Calculated properties

| compound | space group | experiment | functional | remark | result |
|---|---|---|---|---|---|
| hexagonal ordered Cr2Sn0.5Ge0.5C | P-6m2 | - | DFT-r2SCAN | - | cell volume per atom 13 Å3/atom |
| bcc Cs(110) contact on rhombohedral B(11-20), fit 3 | - | - | r²SCAN+rVV10 with HSE06 band edges | this method failed a lab check: a barrier's change between two metals on one substrate | Schottky barrier Φ_n 2.00 eV; Schottky barrier Φ_p 0.0494 eV |
| rhombohedral Tl3SbS3 | R3m | - | r²SCAN+rVV10 and r²SCAN | - | longitudinal piezoelectric e constant maximised over direction 0.30 C m⁻²; maximum d_33 over all directions 9.7 pC/N; highest shear-mode piezoelectric charge coefficient 18.5 pC/N; unsigned hydrostatic piezo coefficient d_h 8.4 pC/N; maximum longitudinal g coefficient 51.9 mV m/N; max. thickness-mode k² 1.4 % |
| MoCr2Ga | P42/mmc | - | DFT-r2SCAN | - | absorption cross section per unit volume of a small sphere in water from 400 to 700 nm 11 μm²/μm³; absorption cross section per unit volume of a small sphere in water from 700 to 1350 nm 4.4 μm²/μm³ |
| α-Bi2Se3 | - | volume 28.38 Å³/atom (diffraction) | DFT-r2SCAN | - | cell volume per atom 30 Å3/atom |
| Ca2AuZn2P3 | P63/mmc | - | DFT-r2SCAN | - | density of states at the Fermi level 0.064 per eV per atom |
| cubic LaScZnAl | F-43m | - | DFT-r2SCAN | - | La 5d projected DOS at the Fermi level (states/eV per La atom) 0.83; La 4f projected DOS at the Fermi level (states/eV per La atom) 0.11; Sc 3d projected DOS at the Fermi level (states/eV per Sc atom) 1.24; Zn 3d projected DOS at the Fermi level (states/eV per Zn atom) 0.013; Al 3p projected DOS at the Fermi level (states/eV per Al atom) 0.17 |
| cubic EuPt4In | F-43m | - | DFT-r2SCAN | - | real part of the dielectric constant at a wavelength of 633 nm 6.3; optical dielectric constant (imaginary part, 633 nm) 25 |
| hexagonal Sc4SiN3 | P63/mmc | - | DFT-r2SCAN | - | ε_2^inter(3 eV) 6.3; ε_2^inter(5 eV) 6.0 |
| monoclinic LaAgTe2 | P21/c | - | r²SCAN+rVV10 | - | mean force-constant self-term for Ag 54 N/m; mean force-constant self-term for La 81 N/m; mean force-constant self-term for Te 87 N/m |
| monoclinic Sr2AgGe | P21/m | - | DFT-r2SCAN | - | width of the energy range where the principal components of Re ε differ in sign 0.03 eV; mean ε2 over 800–2500 nm (interband only, no Drude term) 14 |
| AcZnSnH | P3m1 | - | r²SCAN shifted to the HSE06 gap | - | calculated energy difference ΔE (absorption onset minus band gap) 0.53 eV; absorption threshold for vertical transitions at α = 10 μm⁻¹ 1.65 eV; α_dir(589 nm) 70 per μm; ideal solar cell efficiency for a 0.5 μm thick absorber with direct absorption only 14.0 % |